According to r2SCAN+rVV10, NiCl2 (nickel(II) chloride) (Fd-3m) has a density of 3.68 g/cm³, an energy above competing phases of -368 meV/atom and a cohesive energy of 3.64 eV/atom. Experimentally, NiCl2 (R-3m) has a cohesive energy of 3.33 eV per atom. Experimentally, NiCl2 (hexagonal, R-3m) has a density of 3.55 g/cm³ (298 K).

According to LDA, TiCuAl (P3m1) has a volume of 13.9 Å³ per atom.

According to PBE+D3(BJ), a two-dimensional (2D) nanosheet of Sb4Se3Te3 (Pm) (2 ML) has a surface electron affinity of 4.18 eV.

According to r2SCAN, VN (vanadium nitride) (P63/mmc) has a density of 6.11 g/cm³, an energy above competing phases of 112 meV/atom, a cohesive energy of 5.97 eV/atom and a states at Fermi level of 0.34 per eV per atom. In experiments on VN (NaCl type, Fm-3m), the cohesive energy is 6.34 eV per atom. In experiments on VN (rock-salt (B1), Fm-3m), the density is 6.13 g/cm³ (theoretical density from lattice constant).

According to PBEsol, NaLiO (F-43m) has a volume of 11.4 Å³ per atom.

According to SevenNet-l3i5 (machine-learned potential), TaGe3 (I4/mmm) has an energy of formation of 0.16 eV per atom.

At the r2SCAN+U level, VMoO3F (Amm2) shows a largest atomic moment of 1.44 μB, a magnetisation of 0.69 T, a size of the spin polarisation at Fermi level of 100 % and a lead of parallel spins over the best other order of 55 meV per magnetic atom.

At the r2SCAN+rVV10 level, LiTlPo (Pnma) shows an energy of formation of -0.61 eV per atom.

At the r2SCANh level, CaCuN (P4/nmm) (no spin) shows a computed least direct gap of 0.62 eV and a density of 5.09 g/cm³.

At the r2SCAN+U level, CsNa2MnO4 (I-42m) shows an energy of formation of -1.77 eV per atom.

According to mBJ, LiBSiO4 (I-4) has a computed smallest direct gap of 9.437 eV.

According to LAK, KTaO3 (KTO) (Pm-3m) (biaxially strained by +2% in the (001) plane, cell otherwise fixed) has an energy relative to the unstrained cell of 14.89 meV/atom and a mean in-plane stress, positive in tension of 9.429 GPa.

At the r2SCAN level, PdPb2 (I4/mcm) shows a density of 12.20 g/cm³, an energy above competing phases of -4 meV/atom, a cohesive energy of 3.46 eV/atom and a states at Fermi level of 0.50 per eV per atom.

At the r2SCAN+D3(BJ) level, antifluorite potassium sulphide shows a volume of 32.7 Å³ per atom. Experimentally, K2S (Fm-3m) has a volume of 33.65 Å³/atom (diffraction).

According to LDA, the (11-20) facet of CoAuAl3 (P3m1) (8.2-Å-thick slab) has a surface energy of 1.69 J/m².

At the r2SCAN level, Li2GeCl6 (R-3) shows a density of 2.49 g/cm³ and a cohesive energy of 3.10 eV/atom.

At the PBEsol level, TiWN2 (P-6m2) (remark: without LO-TO splitting) shows a top optical phonon of 627 cm⁻¹.

At the rSCAN level, Cu2InAlO4 (P-3m1) shows a computed band gap of 1.07 eV.

According to r2SCAN, Mn2Fe3Ni9P7 (P-6) (remark: the magnetic order is undecided) has a largest atomic moment of 3.89 μB, a magnetisation of 0.39 T and a size of the spin polarisation at Fermi level of 39 %.

At the r2SCAN level, CaIn2Sn (I4/mmm) shows a net moment of 0.00 μB per atom.

At the GW (G₀W₀@r2SCAN) level, BaSiF6 (barium fluorosilicate) (R-3m) (start: r²SCAN) shows a computed band gap of 12.88 eV.

According to r2SCAN, for the best-conducting or the mean polarisation, HfTe4 (P4/nmm) has an energy of the lowest plasmon for the best-conducting or the mean polarisation of 17.94 eV.

At the PBEsol level, Zr3OsGa5 (P-62m) shows a resistivity at 300 K of a square wire 8 nm wide of 66.6 μΩ cm.

According to HSE06, Ba2SrWO6 (C2/m) has a computed least direct gap of 4.47 eV.

At the HSE06 level, cubic pyrochlore scandium pyrogermanate shows a computed band gap of 5.60 eV.

According to r2SCAN, GdRh2GeSi (P4/nmm) has a volume of 17.0 Å³ per atom.

At the PBEsol+DMFT at 600 K, paramagnetic level, La2NiAlO6 (R32) shows a mass enhancement by DMFT of 3.3, an electronic heat capacity coefficient γ by DMFT, per formula unit of 45.3 mJ/(mol K²), a largest instantaneous local moment along one axis by DMFT of 1.41 μB, a paramagnet's largest lasting local moment along one axis by DMFT of 0.8 μB and a gap of the paramagnet by DMFT of 0.0 eV.

According to PBE, Cs10Cu2Te2Se5 (Cm) has a density of 3.55 g/cm³ and a cohesive energy of 2.62 eV/atom.

According to PBEsol, HfZr3N4 (Pm-3m) has a density of states within about 0.4 eV of the Fermi level of 0.321 states/eV per atom, a shear modulus (Hill average) of 161.8 GPa, a Young's modulus (Hill average) of 406.0 GPa, a highest zone-centre vibration of the computed cell of 508.4 cm⁻¹, an energy of mixing from ZrN and HfN in the Fm-3m structure of 0.920 meV/atom and a Poisson's ratio (Hill average) of 0.254.

At the r2SCAN level, In2BAsSb2 (I-4m2) shows an energy of formation of 0.09 eV per atom.

At the HSE06 level, Li4GeS4 (P42/nmc) shows a computed band gap of 4.33 eV. When Li4GeS4 (orthorhombic, Pnma) is measured, the band gap is 4.13 eV.

According to LDA, CSiGe2 (P-4m2) has an energy of formation of 0.52 eV per atom.